Computed values

With r2SCAN+D4, we obtain for Bi2TeSe5 [P21/m] an enthalpy of formation of -0.19 eV per atom.
Calculations on Tb3ReB7 [Cmcm] with DFT (r2SCAN) yield an enthalpy of formation of -0.67 eV per atom.
Calculations on Ni10Ge2AsO16 [#166] with DFT (r2SCAN) yield an enthalpy of formation of -1.31 eV per atom.
Calculations on Cs2PrNpO6 [Fm-3m] with DFT (r2SCAN) yield an enthalpy of formation of -2.75 eV per atom.
With MS-B86bl, we obtain for Ba6MgAu [#139] (remark: doubtful: it includes the strain energy of another functional's geometry) an enthalpy of formation of -0.15 eV per atom.
Calculations on B20 PtAl [P213] with HSE06+D3 yield an enthalpy of formation of -1.24 eV per atom. In the lab, PtAl (P213) shows a formation enthalpy of -199.9 kJ/mol (quoted from the de Boer and Pretorius compilations).
With OFR2, we obtain for hexagonal Pd2Ge [#189] an enthalpy of formation of -0.52 eV per atom.
Calculations on Ho2ReB6 [#55] with DFT (r2SCAN) yield an enthalpy of formation of -0.72 eV per atom.
With DFT (r2SCAN), we obtain for YNbGe [#139] an enthalpy of formation of -0.72 eV per atom.
Calculations on ordered Zr0.5Ti0.5Cl2Br2 [#2] (2 + 2 superlattice) with r2SCAN+D3(BJ) yield an enthalpy of formation of -1.85 eV per atom.
With r2SCAN+D3, we obtain for K2Sn2S5 [#15] an enthalpy of formation of -0.94 eV per atom.
Calculations on RuBe3 [#107] with DFT (r2SCAN) yield an enthalpy of formation of -0.36 eV per atom.